First-principles data

crystal	space group	system	functional	remark	Sommerfeld constant [mJ/(mol K²)]	experimental value
La-Ru-Sn compound La3Ru2Sn3	C2/m	-	PBEsol+DMFT	-	12.776	-
Co2Ni2GeSi	P4mm	-	PBEsol+DMFT	-	24.000	-
niobium platinum sulfide (NbPt3S8)	P-3m1	-	PBEsol+DMFT	-	7.56	-
delafossite PdCoO2	R-3m	+1.5% uniaxial strain along [1-100]	PBEsol+DMFT	-	1.408	unstrained PdCoO2 (R-3m): Sommerfeld coefficient = 1.28 mJ/(mol K²)
Ir-Rh-Ni compound IrRh5Ni3	P31m	-	PBEsol+DMFT	-	48.951	-
Ta-Ni compound Ta7Ni6	R-3m	-	PBEsol+DMFT	-	34.10	-
VCo2Pb	I4/mmm	on the lattice of VCo2Ge	PBEsol+DMFT	-	29.192	-
face-centered cubic Pd	-	-0.8% biaxial strain in the (110) plane	PBEsol+DMFT	-	6.592	unstrained Pd (Fm-3m): Sommerfeld coefficient = 9.42 mJ/(mol K²) (low-temperature calorimetry)
Ca-Mg-Co compound Ca2MgCo2	Immm	on the lattice of Ca2MgRh2	PBEsol+DMFT	-	46.455	-
titanium tin selenide (TiSn2Se6)	P-31m	on the lattice of TiSn2S6	PBEsol+DMFT	-	3.204	-
PtHfMoS6	P3m1	-	PBEsol+DMFT	-	6.057	-
Ru-Co-In compound RuCo4In3	P4/mmm	-	PBEsol+DMFT	-	70.712	-
TiSn2NbSe3S5	Pm	-	PBEsol+DMFT	-	6.61	-
Mo-Fe-Al compound MoFe2Al	Fm-3m	-	PBEsol+DMFT	not the ground state	27.288	-
yttrium nickel oxide (YNiO3)	R-3c	on the lattice of LaNiO3	PBEsol+DMFT	-	14.675	-
Ca4Ni4Ga	C2/m	-	PBEsol+DMFT	-	14.445	-